composition, source, ordered moment [μB]
"Sb1.931Cr0.069Te3 (R-3m, doped, tetradymite, for Cr, 2 K)", measured, 3.1
"Fe2GeO4 (Fd-3m, powder, for Fe, 1.8 K)", measured, 4